DFT results

NbAu3Te4 in P-43m by TM -> calculated smallest direct gap 1.236 eV
ZrAg2SSe2 in Cmc21 by HSE06 -> calculated smallest direct gap 1.639 eV
Al2AsSb in P3m1, -1.2% biaxial strain in the (10-10) plane by mBJ -> calculated smallest direct gap 0.906 eV
SrLiP in P63/mmc by r²SCAN (remark: doubtful) -> calculated smallest direct gap 1.841 eV
LiSr2AgP2 in P-6m2, on the lattice of LiBa2AgP2 by AM05 -> calculated smallest direct gap 0.235 eV
C6H2Cl2O4 in P21/c, -2% (001) biaxial strain by r²SCAN -> calculated smallest direct gap 1.188 eV
ordered Hg0.75Cd0.25S in P-43m by HSE06 -> calculated smallest direct gap 0.803 eV, median optical transition energy 4.587 eV
BeHgZn2S4 in R3m, -1.5% uniaxial strain along [1-100] by HSE06 -> calculated smallest direct gap 1.979 eV
hexagonal zinc telluride in P63mc, under biaxial strain of +3% in the (11-20) plane, other dimensions fixed by AM05 -> calculated smallest direct gap 0.791 eV [observed: ZnTe (P63mc): band gap 2.3 eV (nanostructure, micro-photoluminescence of single nanowires at room temperature)]
BiGaSe3 in P21/m by HSE06 -> calculated smallest direct gap 1.312 eV
AuCsC2 in P4/mmm by HSE06 -> calculated smallest direct gap 2.889 eV
HfNa2I6 in R-3 by evGW0@r2SCAN -> calculated smallest direct gap 4.404 eV